| Formula | Space group | Case | Functional | Remark | Result | measured |
|---|---|---|---|---|---|---|
| rocksalt InAs | Fm-3m | substitutional lead on the indium site (Pb_{In}), 1 out of 16 | DFT-LDA | doubtful: it includes the strain energy of another functional's geometry | substitution energy E_sub 0.13 eV | - |
| Sr2Ru2NiIrAs4 | C222 | biaxial ε_∥ = -3.6%, (010) plane | HSE | without LO-TO splitting | ω_max(Γ) 316 cm^-1 | - |
| Zr3TaZn8 | R3m | - | r²SCAN | - | size of the spin moment per tantalum atom with spin-orbit interaction included 0.26 Bohr magnetons | - |
| monoclinic GaTe | C2/m | - | r²SCAN | - | longitudinal acoustic velocity (v_L) 2.44 km s⁻¹; shear sound velocity 1.45 km s⁻¹; θ_Debye 131 K | Debye temperature 158 K (monoclinic) |
| Ba2Ag3In6 | P-62m | - | r²SCAN | - | unscreened Drude ħω_p 3.02 eV; unscreened plasma energy (minimum over polarisation directions) 2.34 eV; energy of the lowest plasmon mode 10.33 eV; plasmonic quality factor −ε_1/ε_2 at 633 nm 0.34; solar absorptance α_s (opaque) 37 %; daylight transmittance of a 10 nm film 25 % | - |
| Nb2Se3 | P-62c | - | r²SCAN+rVV10 | - | volume 20.7 A^3/atom | Nb2Se3 (P21/m): volume 20.02 Å³/atom (diffraction) |
| C18H12FNO3 | P-1 | - | r²SCAN+rVV10 shifted to the HSE06 gap | - | long-wavelength limit of the optical refractive index n_∞ 1.89; ε_∞ 3.57; refractive index at 589 nm 1.99; zero-frequency electronic birefringence Δn(0) 0.357; Δn(589 nm) 0.467; direct-transition absorption onset at α = 1 × 10⁴ cm⁻¹ 2.78 eV | - |
| Hf3ZrV8 | P3m1 | - | r²SCAN | - | hafnium 5d occupation number per atom 3.1; centre of gravity of the occupied Hf 5d states with respect to the Fermi energy -1.29 eV; zirconium 4d occupation number per atom 3.2; centre of gravity of the occupied Zr 4d states with respect to the Fermi energy -1.25 eV; vanadium 3d occupation number per atom 3.9; centre of gravity of the occupied V 3d states with respect to the Fermi energy -1.19 eV | - |
| D024 HfPd3 | P6_3/mmc | - | r²SCAN | - | ħω_p (r²SCAN) 2.91 eV; electrical resistivity of a square nanowire 8 nm wide at 300 K (r2SCAN) 46.3 μΩ·cm; phonon-limited resistivity at 77 K from the Ziman formula (r2SCAN) 2.02 μΩ·cm; electron transport lifetime τ_tr at 300 K (Drude model, r2SCAN) 48.4 fs; relative temperature coefficient of the electron-phonon resistivity, d(ln ρ)/dT, at 300 K 0.355 % per K; r2SCAN electrical resistivity anisotropy ratio (max/min) 1.27 | - |
| delafossite CuInO2 | R-3m | holes | r²SCAN with spin–orbit coupling | The undoped crystal's own electrons and holes change the coefficient by 10 μV/K or more up to 10¹⁹ per cm³ at 600 K and up to 10²⁰ at 900 K, and the second set's often at heavier doping and lower temperature too. Those values, of which some even have their sign reversed, hang on the gap, and on giving electrons and holes the same relaxation time. r2SCAN usually makes a gap too narrow. HSE06 gives these bands a gap of 1.68 eV | (PF/τ)_max (300 K) 46 ×10¹⁰ W/(m K² s); (PF/τ)_max (600 K) 72 ×10¹⁰ W/(m K² s); (PF/τ)_max (900 K) 82 ×10¹⁰ W/(m K² s) | - |
| HfTiW4 | F-43m | - | r²SCAN | - | zz component of the Hf electric-field-gradient tensor in its principal axis system 0.00 ×10²¹ V/m²; zz component of the Ti electric-field-gradient tensor in its principal axis system 0.00 ×10²¹ V/m²; zz component of the W electric-field-gradient tensor in its principal axis system -12.9 ×10²¹ V/m²; (V_xx − V_yy)/V_zz at the W site 0.00 | - |
| CaLa2MgRu | P4/mmm | - | r²SCAN | - | (ρλ)_max (worst transport axis) 28.5 ×10⁻¹⁶ Ω m² | - |
| CrMo2S4 | C2/c | - | r²SCAN | - | Drude plasma frequency 0.35 eV; rms band velocity at the Fermi level 0.88 ×10⁵ m/s; λ × ρ_0 396 ×10⁻¹⁶ Ω m²; minimum plasma energy ħω_p 0.33 eV; largest principal plasma frequency 0.38 eV; product of resistivity and electron mean free path along the most favourable axis 334 ×10⁻¹⁶ Ω m² | - |
| Sr7H12Cl2 | P-6 | at 300 kelvin | r²SCAN | - | lattice thermal conductivity along the a axis within a single 100 nm grain 2.9 W/m-K; grain-interior phonon thermal conductivity parallel to b at 100 nm grain size 2.9 W/m-K; single-grain lattice thermal conductivity κ_l (c axis, 100 nm grain) 5.7 W/m-K | - |
| Ti6ZnSi | P-6m2 | - | HSE | - | volume 15.7 A^3/atom | - |
| Ba2MgAs2 | Cmc21 | Pr on Ba's site, site 4a at 0 0.04 0 | HSE | 4f levels left out | trap level E_t − E_v (+/0) 1.44 eV; trap depth E_c − E_t (+/0) 0.02 eV | - |
| CaMg4Ga2 | P4_2/mnm | - | r²SCAN | - | (ρλ)_max (worst transport axis) 23.6 ×10⁻¹⁶ Ω m² | - |
| C7H8ClN3O4 | Cc | - | r²SCAN with spin–orbit coupling | - | VB spin splitting 0.00 meV; energy separation of the spin-split conduction bands 0.00 meV | - |
| AgHg2GaTe4 | I-42m | biaxial ε_∥ = -2.4%, (001) plane | GGA-PBEsol | without LO-TO splitting | ω_max(Γ) 196 cm^-1 | - |
| cinnabar (HgS) | - | substitutional fluorine on the sulfur site (F_{S}), growth conditions giving the lowest defect formation energy | r²SCAN+rVV10 with HSE06 band edges | - | E_f(q = +1, E_F = E_VBM) -0.36 eV; E_f(q = 0, E_F = E_VBM) 1.48 eV; E_f(q = -1, E_F = E_VBM) 2.34 eV | - |
| Sr4Ce3PaN8 | R-3m | - | r²SCAN | - | size of the spin moment per cerium atom with spin-orbit interaction included 0.29 Bohr magnetons; total spin magnetic moment with spin-orbit coupling 0.92 μB per formula unit | - |
| Y2Fe3Ge5 | Ibam | - | r²SCAN | - | zz component of the Y electric-field-gradient tensor in its principal axis system 3.40 ×10²¹ V/m²; (V_xx − V_yy)/V_zz at the Y site 0.11 | - |
| CaOsBr6 | C2/m | - | r²SCAN+rVV10 | - | Neel temperature 4.2 K; mean-field critical temperature 6.7 K; Weiss temperature -6.5 K; spin-wave bandwidth 2.1 meV; speed of the fastest magnons 1.4 km s⁻¹; lowest magnon propagation speed 0.54 km s⁻¹ | - |
| Sr9Cu2Zn4O14 | C2/m | substitutional lanthanum on the strontium site (La_{Sr}), 4i position, fractional coordinates 0.19, 0, 0.73 | r²SCAN with HSE06 band edges | - | trap level E_t − E_v (+/-) 3.24 eV; trap depth E_c − E_t (+/-) 0.40 eV | - |